1. O-form P2O5: HSE06 cell volume per atom 13.1 Å³/atom [measured: volume = 12.45 Å³/atom (diffraction)]
2. NaLi2AcBi2 [P-3m1]: r²SCAN+rVV10 cell volume per atom 27.0 Å³/atom
3. tetragonal La4BiS7 [P-4m2], at p = 3 GPa: r2SCAN cell volume per atom 23.3 Å³/atom
4. AgPdTe4 [P2/m]: r²SCAN+rVV10 cell volume per atom 25.6 Å³/atom
5. orthorhombic BaCaBi2O4I2 [Amm2], +2% equibiaxial strain in (001): PBEsol cell volume per atom 23.2 Å³/atom
6. Cs2NaInH6 [Fm-3m]: LDA cell volume per atom 15.8 Å³/atom
7. O1-NiO2 [P-3m1], -1.6% uniaxial strain along [1-100]: optB88-vdW (remark: doubtful: it relaxed to a cell whose proportions differ from the given one's by over 8%) cell volume per atom 9.9 Å³/atom
8. tetragonal Li2BeSnSe4 [I-4]: TM cell volume per atom 22.4 Å³/atom
9. hexagonal Re3Fe [P63/mmc]: PET-OMat-S (machine-learned potential) cell volume per atom 14.0 Å³/atom
10. monoclinic Si3Se4 [C2/m]: PET-OMAD-S (machine-learned potential) cell volume per atom 20.2 Å³/atom
11. tetragonal YAu8Zn4 [I4/mmm]: r2SCAN cell volume per atom 17.4 Å³/atom
12. tetragonal Zr2PtIn [P4/mmm]: r2SCAN cell volume per atom 20.1 Å³/atom